Calculated properties

r2SCAN predicts that orthorhombic CoNi₄B₅ (space group Cmcm, no. 63) has a net moment of 0.00 μB/atom. r2SCAN, for the best-conducting or the mean polarisation predicts that Pt3Al5Si (space group P3m1) (remark: above a zero of ε1 at 2.85 eV that is too damped to count) has an energy of the lowest plasmon for the best-conducting or the mean polarisation of 18.09 eV. an optimally tuned hybrid predicts that KBBF (KBBF) (space group R32, no. 155) has a computed band gap of 10.46 eV. Experimentally, it has an optical gap of 8.43 eV (UV absorption edge). PET-MAD-S 1.6 (machine-learned potential) predicts that tetragonal ordered Sc₀.₅In₀.₅N (space group P4̄m2, no. 115) ((001) biaxial strain, ε = -0.5%) has a volume of 15.1 Å³/atom. r2SCAN predicts that trigonal TiTa₂C₂ (space group P3̄m1, no. 164) has an energy of formation of -0.73 eV/atom. HSE06 predicts that cubic CsNbN₂ (space group Fd3̄m, no. 227) has a computed least direct gap of 2.61 eV, a density of 4.84 g/cm³ and an energy above competing phases of -168 meV/atom. r2SCAN gives tetragonal Li₇CaCu (space group P4mm, no. 99) a net moment of 0.00 μB/atom. r2SCAN predicts that monoclinic RuAsTe (space group P2₁/c, no. 14) has an energy above competing phases of -50 meV/atom. r2SCAN, of the electrons alone, at long wavelengths gives monoclinic calcium monofluorophosphate (space group C2/m, no. 12) a refractive index of 1.572 and a birefringence of 0.037. the Bethe-Salpeter equation (on r2SCAN's bands) predicts that orthorhombic Li₂VOF₅ (space group Imm2, no. 44) has a total oscillator strength of the first bright exciton of 0.12 per nm³, a height of the lowest singlet exciton above the lowest triplet of 341.1 meV, a binding energy of the lowest singlet exciton by the Bethe-Salpeter equation of 4.167 eV and a height of the first bright exciton above the lowest singlet of 1360 meV. PET-OMat-S (machine-learned potential) gives monoclinic Ge₈Si₇C (space group Cm, no. 8) a lowest optical phonon at the zone centre (negative if imaginary) of 62.37 cm⁻¹. HSE06 gives Rb2LiBiBr6 (space group Fm-3m) a computed band gap of 3.69 eV.